Computed values

| formula | symmetry | case | theory | volume [Å³ per atom] | expt. |
|---|---|---|---|---|---|
| tetragonal Cu$_{5}$Zn$_{2}$Ga | I4/mmm, tetragonal | uniaxially strained by +1.2% along [110] | MACE-MPA-0 (machine-learned potential) | 12.9 | - |
| tetragonal Mg$_{5}$Zr$_{4}$ | I4/mmm, tetragonal | - | r²SCAN | 22.8 | - |
| Hf2Mn2Si2C | C2/m | - | r²SCAN | 13.8 | - |
| tetragonal InGaSb$_{2}$ | P$\bar{4}$m2, tetragonal | 2:2 superlattice | r²SCAN | 31.9 | - |
| trigonal Rb$_{2}$SnPbAsBi | P3m1, trigonal | P3m1 chemical order, 0% hetero-pairs | HSE06 | 38.5 | - |
| Pb4Be2S3Se3 | C2/m | - | r²SCAN | 27.4 | - |
| orthorhombic NaCuSi | Pnma, orthorhombic | - | r²SCAN | 16.1 | - |
| orthorhombic Ti$_{2}$NbSn | Cmcm, orthorhombic | - | r²SCAN | 18.0 | - |
| tetragonal NaPtGa$_{2}$Al$_{4}$ | P4/mmm, tetragonal | - | r²SCAN | 18.7 | - |
| In3TaO7 | P-1 | - | r²SCAN | 12.3 | - |
| tetragonal CaBi$_{2}$S$_{4}$ | I422, tetragonal | - | MS2 | 25.5 | - |
| orthorhombic Ti$_{4}$VIr$_{5}$ | Pmmm, orthorhombic | - | r²SCAN | 14.6 | - |
| tetragonal Sr$_{23}$Ca$_{8}$AgO$_{32}$ | P4/mmm, tetragonal | - | r²SCAN | 16.3 | - |
| trigonal NiAgSn$_{6}$ | P$\bar{3}$, trigonal | - | r²SCAN | 24.1 | - |
| La6Co2Bi | Immm | - | r²SCAN | 30.1 | - |
| monoclinic niobium monoselenide | C2/m, monoclinic | - | r2SCAN+rVV10 | 19.4 | - |
| AlNSBr3 | P21/c | - | r2SCAN+rVV10 | 26.9 | - |
| HfNF | P21/c | - | r²SCAN | 12.3 | - |
| monoclinic InAl$_{2}$GaAs$_{2}$P$_{2}$ | Cm, monoclinic | - | r²SCAN | 22.9 | - |
| orthorhombic Sc$_{2}$PdLi | Immm, orthorhombic | - | r2SCAN+D3(BJ)-ATM | 18.1 | - |
| orthorhombic copper germanium selenide | - | under biaxial strain of +0.5% in the (001) plane | HSE06 | 21.9 | unstrained Cu2GeSe3 (Cc): volume = 21.48 Å³/atom (293 K, diffraction) |
| rock-salt strontia | - | - | rev-vdW-DF2 | 17.1 | volume = 14.99 Å³/atom (diffraction) |
| tetragonal TiFe$_{2}$Al | P4/mmm, tetragonal | - | PBEsol | 12.0 | - |
| tetragonal Mn$_{2}$Ir$_{5}$AlB$_{2}$ | P4/mbm, tetragonal | - | r²SCAN | 12.7 | - |